Calculated properties

[r²SCAN] LaNiBC in P4/nmm: states at the Fermi level = 0.24 per eV per atom
[r²SCAN+SOC] AgCd2AlTe4 in I-42m, holes: Seebeck coefficient at 600 K (doping 1e+18 per cm³) = 585 μV/K, Seebeck coefficient at 600 K (doping 1e+19 per cm³) = 389 μV/K, Seebeck coefficient at 600 K (doping 1e+20 per cm³) = 206 μV/K, Seebeck coefficient at 600 K (doping 1e+21 per cm³) = 74 μV/K
[r²SCAN] Rh2CrGa in I4/mmm: mean Bader charge (Rh) = -0.74 e, mean Bader charge (Cr) = 0.98 e, mean Bader charge (Ga) = 0.49 e
[LAK] Sr2FeRuO6 in Fm-3m: net magnetic moment = 0.80 μB/atom
[r²SCAN] Sc3TiN4 in Cmmm: volume = 10.8 Å³/atom
[r²SCAN] scandium oxide fluoride in Fddd: hole mass (along a) = 1.4 m_e, hole mass (along c) = 2.9 m_e, hole mass (along b) = 3.2 m_e
[HSE] As2Te1.111Se1.889 in C2/m, substitutionally disordered alloy: computed band gap with spin-orbit coupling = 0.89 eV, computed least direct gap = 1.02 eV, computed gap bowing = 0.15 eV
[r²SCAN+rVV10] PdS2 monolayer in contact with NiTe2: unrelaxed work of separation = 0.316 J/m², spacing = 3.154 Å, work function of the contact = 4.659 eV, change of vacuum level on adding the sheet = 0.004 eV
[r²SCAN+rVV10] Ca2MgBi2 in P21/c: bulk modulus = 35 GPa
[PBE+D3] CrC6O6 in Pnma (remark: D3 may have made this false): lattice constant a = 11.674 Å, lattice constant b = 11.035 Å, lattice constant c = 6.276 Å; vs expt.: a = 11.769, b = 11.092, c = 6.332 Å (diffraction, on the paper's own axes)
[r²SCAN with HSE06 band edges] AgScSe2 in P-3m1, Zr_{Sc}, growth conditions giving the lowest defect formation energy: formation energy with Fermi level in mid gap = 0.52 eV
[r²SCAN+rVV10] C4H8BNaO4 in C2/c: mean Bader basin volume (Na) = 8.8 Å³, mean Bader basin volume (H) = 6.8 Å³, mean Bader basin volume (B) = 1.2 Å³, mean Bader basin volume (C) = 7.5 Å³, mean Bader basin volume (O) = 14.3 Å³
[HSE] hafnium dioxide in Pca21, nearest-neighbor Si_{Hf}–Zr_{Hf} pair: binding energy (positive if they attract) (Fermi level at the host's own trapped hole's level) = 0.02 eV, binding energy (positive if they attract) (Fermi level at mid-gap) = 0.02 eV, binding energy (positive if they attract) (Fermi level at the conduction band's bottom) = -0.37 eV, binding energy (positive if they attract) (between neutral defects) = 0.02 eV
[r²SCAN] calcium thioaluminate in Fddd, for T = 300 K: lattice thermal conductivity within one 100 nm grain (a) = 2.6 W/(m K), lattice thermal conductivity within one 100 nm grain (b) = 1.9 W/(m K), lattice thermal conductivity within one 100 nm grain (c) = 1.1 W/(m K)
[r²SCAN+rVV10] ordered MgSnP1.5As0.5 in C2: computed widest gap near the Fermi level = 1.575 eV, computed gap between filled and empty levels = 1.575 eV
[G0W0+BSE] silicon dioxide in C2, -0.8% (010) biaxial strain: binding energy of the lowest direct exciton = 1.334 eV, refractive index at 589 nm with excitons = 1.472; vs expt.: unstrained SiO2 (amorphous): refractive index 1.458 (visible); unstrained SiO2 (α-quartz, P3121): exciton binding energy 0.6 eV (single crystal, approximate, absorption edge minus first exciton peak)
[r²SCAN+U+rVV10 shifted to the HSE06 gap] Tl2CoCl4 in P21/m: refractive index at long wavelengths = 1.95, electronic permittivity = 3.80, refractive index at 589 nm = 2.00, birefringence at long wavelengths = 0.055, birefringence at 589 nm = 0.061, Abbe number = 25
[r²SCAN+U+rVV10] Hg2V3Br8 in C2/m: magnetisation = 0.19 T, spin polarisation at Fermi level = 80 %
[mTASK] GaAl2B2P5 in R3m: hole mass (harmonic mean over directions) = 0.366 m_e
[r²SCAN] MgIr5 in R32: computed band gap with spin-orbit coupling = 0.00 eV
[r²SCAN with HSE06 band edges] Cu2Al2TeS3 in C2, Cu on Al's site, in the growth that favours it most: formation energy with Fermi level at valence band top (charge -2) = 3.64 eV, formation energy with Fermi level at valence band top (charge -3) = 7.00 eV
[r²SCAN+rVV10] Ba2GeTe5 in Cm: highest phonon frequency = 245 cm-1, mean phonon frequency = 91 cm-1, Debye temperature of the mean phonon frequency = 176 K, widest phonon gap = 40 cm-1, zero point energy = 17.0 meV/atom, isochoric specific heat at 298 K = 0.198 J/(g K)
[r²SCAN] Ti2NbAl5 in I4/mmm: density = 4.239 g/cm³, mean distance to the nearest neighbour = 2.759 Å, lattice constant a = 3.931 Å, lattice constant c = 16.40 Å, mean distance from the Nb site to its 12 nearest neighbours = 2.837 Å
[r²SCAN+rVV10] C5H3NO3S in Pna21: energy above hull = 523 meV/atom, cohesive energy = 4.88 eV/atom, density = 1.78 g/cm³